Task: estimate the DFT-LDA result for ordered NbNiGe0.5Si0.5 (space group No. 26) (remark: doubtful: it includes the strain energy of another functional's geometry).
Answer: E_form -0.68 eV atom⁻¹

Q: What does r2SCAN+rVV10 give for Cs3In13As10 (space group R3m)?
A: The E_form is -0.37 eV atom⁻¹.

Q: What does PET-OMat-S (machine-learned potential) give for Cu2ZnGeS2Se2 (space group No. 1)?
A: The E_form is -0.41 eV atom⁻¹.

Q: What does AM05 give for CaZnGe2 (space group R-3m)?
A: The E_form is -0.22 eV atom⁻¹.

Task: estimate the r2SCAN+rVV10 result for AgGa5Se8 (space group P1).
Answer: E_form -0.64 eV atom⁻¹

Task: estimate the r2SCAN meta-GGA result for YHf2Pt2 (space group No. 139).
Answer: E_form -0.99 eV atom⁻¹

Task: estimate the r2SCAN+U+rVV10 result for GeW2O7 (space group No. 129).
Answer: E_form -1.79 eV atom⁻¹

In the lab, Ta3N5 (Cmcm) shows a formation enthalpy of -849.8 kJ/mol (powder, high-temperature oxide melt drop solution calorimetry).
Q: What does DFT-LDA give for Ta3N5 (space group Cmcm)?
A: The E_form is -1.35 eV atom⁻¹.

Task: estimate the r2SCAN+rVV10 result for Ge2Se3 (space group C2/m) (no spin).
Answer: E_form -0.27 eV atom⁻¹

Q: What does AM05 give for K2NaTiOF5 (space group No. 107) (remark: doubtful: it includes the strain energy of another functional's geometry)?
A: The E_form is -3.14 eV atom⁻¹.

Q: What does r2SCAN meta-GGA give for UPTe (space group No. 139)?
A: The E_form is -1.02 eV atom⁻¹.

Task: estimate the r2SCAN meta-GGA result for GaRuO4 (space group No. 18).
Answer: E_form -1.47 eV atom⁻¹

Task: estimate the HSE06 hybrid DFT result for Ba2Pt2Pd2As3 (space group I-4m2).
Answer: E_form -0.97 eV atom⁻¹

Q: What does r2SCAN meta-GGA give for SnTaNbO6 (space group No. 163)?
A: The E_form is -2.57 eV atom⁻¹.

Task: estimate the vdW-DF-cx result for Mn2FeGe (space group No. 123).
Answer: E_form -0.10 eV atom⁻¹

Task: estimate the r2SCAN meta-GGA result for Rb2Al(IO3)6 (space group No. 148).
Answer: E_form -0.80 eV atom⁻¹

Q: What does r2SCAN+rVV10 give for C3H4N6O4 (space group No. 33)?
A: The E_form is -0.12 eV atom⁻¹.

Task: estimate the r2SCAN meta-GGA result for ScNb5 (space group No. 65).
Answer: E_form 0.11 eV atom⁻¹

Task: estimate the rVV10 result for Ga2Al2Te5Se (space group Cm).
Answer: E_form -0.36 eV atom⁻¹

Task: estimate the r2SCAN+rVV10 result for CdGa2Cl4 (space group No. 55).
Answer: E_form -1.04 eV atom⁻¹

Task: estimate the SCAN result for ordered Cd0.5Mg0.5O (space group No. 122) (remark: doubtful: it includes the strain energy of another functional's geometry).
Answer: E_form -2.06 eV atom⁻¹

Q: What does r2SCAN meta-GGA give for ScTa4B6 (space group No. 65)?
A: The E_form is -0.90 eV atom⁻¹.

Task: estimate the DFT-LDA result for CdZn3S3Se (space group R3m) (remark: doubtful: it includes the strain energy of another functional's geometry).
Answer: E_form -0.77 eV atom⁻¹

Task: estimate the r2SCAN meta-GGA result for Ca2Mg2Cu (space group Ibam).
Answer: E_form -0.06 eV atom⁻¹

Q: What does PET-MAD-S 1.6 (machine-learned potential) give for Y2ScBN4 (space group I-4m2)?
A: The E_form is -1.05 eV atom⁻¹.

Q: What does r2SCAN+rVV10 give for K2BaSnSb2 (space group Pmc21)?
A: The E_form is -0.73 eV atom⁻¹.

Task: estimate the r2SCAN meta-GGA result for CeSm2YN4 (space group No. 10).
Answer: E_form -1.79 eV atom⁻¹

Task: estimate the r2SCAN meta-GGA result for Sc4SeS2 (space group No. 166).
Answer: E_form -1.73 eV atom⁻¹

Q: What does WC give for ScZrCoZn (space group P4mm) (remark: doubtful: it includes the strain energy of another functional's geometry)?
A: The E_form is -0.33 eV atom⁻¹.

Q: What does SevenNet-l3i5 (machine-learned potential) give for LaCoSi2 (space group No. 63)?
A: The E_form is -0.72 eV atom⁻¹.

Task: estimate the DFT-LDA result for Sc4Si3GeO14 (space group R-3m) (remark: doubtful: it includes the strain energy of another functional's geometry).
Answer: E_form -3.37 eV atom⁻¹

Q: What does PET-MAD-S 1.6 (machine-learned potential) give for lithium hexafluorogermanate (space group No. 162)?
A: The E_form is -2.97 eV atom⁻¹.